First-principles data

We ran HSE on Zr3GeO8 (I-42m, No. 121) (-1.6% [001] uniaxial strain) and found that its lattice constant a is 5.019 Å, its lattice constant c is 10.29 Å, its density is 6.078 g/cm³, its mean distance to the nearest neighbour is 1.939 Å, its shortest distance from Zr to its first shell of neighbours is 2.044 Å and its longest distance from Zr to its first shell of neighbours is 2.242 Å. As measured, unstrained Zr3GeO8 (I-42m) has a = 5.005, c = 10.452 Å (diffraction).

We ran DD-RSH-CAM on Ba_i in BaTeO3 (P21/m, No. 11) (remark: further charges may be stable) and found that its transition level above valence band (+2/+1) is 4.18 eV and its transition level below conduction band (+2/+1) is 0.90 eV.

We ran r2SCAN+rVV10 on Si2N2O(010) covered by Cd(0001) (remark: this method failed its lab check) and found that its work of separation is 0.86 J/m², its work of adhesion (at most twice the metal's surface energy) is 0.86 J/m² and its contact angle is 28 degrees.

We ran r2SCAN+rVV10 on BaAg2SiTe2Se2 (C2, No. 5) and found that its bulk modulus is 33 GPa.